Computed values

ZnMn2O4 in I41/a, No. 88 by r²SCAN+U => Neel temperature 92 K, mean field temperature 129 K, Curie Weiss temperature -61 K, magnon bandwidth 20 meV, fastest magnon speed 4.8 km/s; vs measured: ZnMn2O4 (I41/amd): Néel temperature = 64.5 K (for two-dimensional order, by neutron diffraction, on a single crystal), Curie-Weiss temperature = -450 K
AgVS2 in P-6m2 by r2SCAN (remark: With all its spins parallel, the crystal lies 26 meV per spin above this order in r2SCAN, which is far less than in the model. So its spins don't follow the model, and none of these values can be relied on) => Neel temperature 144 K, mean field temperature 380 K, Curie Weiss temperature -1230 K, magnon bandwidth 499 meV, fastest magnon speed 220 km/s, slowest magnon speed 150 km/s
Sr2La6Cu3TiO16 in Cmmm, No. 65 by r2SCAN => Neel temperature 132 K, mean field temperature 420 K, Curie Weiss temperature -168 K, magnon bandwidth 543 meV, fastest magnon speed 73 km/s, slowest magnon speed 1.7 km/s
Co3Al4 in R-3m, No. 166 by r2SCAN => Neel temperature 55 K, mean field temperature 81 K, Curie Weiss temperature 79 K, magnon bandwidth 103 meV